According to r²SCAN+rVV10, Ca5Te4S [Immm] has a first-order pressure coefficient of the electronic gap of -65.5 meV/GPa, a computed derivative of the band gap with respect to ln V of 2.92 eV, a computed logarithmic volume derivative of the minimum direct bandgap of 2.16 eV and a bulk modulus under hydrostatic loading of 44.5 GPa.
According to r²SCAN+rVV10, a (211)-oriented B2 TbBi surface has a γ$_{surf}$ of 0.70 J m-2.
According to r²SCAN+rVV10, C$_{10}$H$_{11}$Cl$_5$N$_2$Re [P2$_1$/m, No. 11] has a N 2p electron count per atom (filled states) of 3.2, a VBM-referenced center of mass of the occupied N 2p partial DOS of -6.20 eV, a H 1s electron count per atom (filled states) of 0.6, a VBM-referenced center of mass of the occupied H 1s partial DOS of -6.42 eV, a Re 5d electron count per atom (filled states) of 4.9 and a VBM-referenced center of mass of the occupied Re 5d partial DOS of -2.85 eV.
At the DFT-PBEsol level, chalcopyrite AgAlS2 [I-42d] (+1.2% biaxial strain in the (110) plane) shows a lowest zone-center optical phonon frequency (negative if imaginary) of 36.74 1/cm.
At the mBEEF level, Pb3S2Se [P4/mmm] shows a computed maximum bandgap in the neighbourhood of the Fermi energy of 0.718 eV and a computed HOMO-LUMO energy gap ΔE$_{HL}$ of 0.718 eV.
According to r²SCAN+rVV10, a-Si-H (46 at.% H, balance Si, 1.704 g/cm3) (remark: a learned potential made the glass) has a calculated pressure of 1.1 GPa.
According to r²SCAN+U, Mn$_3$Fe$_2$Ge$_3$O$_{12}$ [Ia-3d, No. 230] has a maximum phonon frequency of 835 1/cm, a phonon band centre of 359 1/cm, a Debye temperature Θ$_D$ based on the mean phonon frequency ⟨ω⟩ of 690 K, a largest gap in the phonon spectrum of 122 1/cm, a vibrational zero-point energy of 66.8 meV per atom and a constant-volume specific heat (Cv, 298 K) of 0.554 J/(g K).
According to DFT-r2SCAN, MnPt$_{12}$Cu$_3$ [P4/mmm, No. 123] has a magnitude of the Mn spin magnetic moment with spin-orbit coupling of 4.03 Bohr magnetons and a total spin moment M$_{spin}$ with spin–orbit coupling (SOC) of 4.51 μB per formula unit.
At the r²SCAN+rVV10 level, a-Al$_{0.52}$Ta$_{0.18}$Ti$_{0.17}$Si$_{0.13}$O$_{1.83}$ (remark: a learned potential made the glass; this method failed its lab check; its conductivities tend to be low) shows a k$_{AF}$ (T = 600 K) of 1.20 W/mK.
According to DFT-r2SCAN, the (20-21) surface of Nb2SiC [P63/mmc] has a γ$_{surf}$ of 2.16 J m-2.
At the DFT-r2SCAN level, kesterite-type Ag2ZnGeS4 shows an optical permittivity ε$_{opt}$ of 6.48, a frequency of the lowest Γ-point optical mode of 31 1/cm, a max. Gamma-point phonon frequency (incl. LO/TO splitting) of 394 1/cm and a maximum principal static relative permittivity of 9.3.
At the r²SCANh level, C$_6$H$_6$O$_4$ [P2$_1$, No. 4] shows a computed smallest valence-to-conduction band gap at the same k-point of 4.469 eV.
In experiments on Fe2SiO4 (Pnma), the shear modulus is 50.9 GPa (ultrasonic resonance) and the Young's modulus is 141 GPa (296 K, from the bulk modulus and Poisson's ratio measured by Chung). At the r²SCAN+U level, Fe$_2$SiO$_4$ [Pnma, No. 62] shows a shear modulus of elasticity of 46 GPa and an E of 124 GPa.
At the DFT-r2SCAN level, SrMg$_2$RuGa [P4/mmm, No. 123] shows a worst-axis resistivity scaling figure of merit ρ$_0$ × λ of 24.9 ×10⁻¹⁶ Ω m².
At the DFT-r2SCAN level, La$_2$Rh$_3$IrSi$_4$ [P-4m2, No. 115] shows a principal EFG component V$_{zz}$ at the La site of 4.01 ×10²¹ V/m², an EFG asymmetry (La) of 0.31, a magnitude of C$_Q$(La) of 20.0 MHz and a La NQR frequency ν$_{NQR}$ (highest line) of 4.23 MHz.
According to DFT-PBEsol, Ag$_3$CrH$_6$ [C2/m, No. 12] has a largest single-site spin moment (m$_{max}$) of 2.766 Bohr magnetons.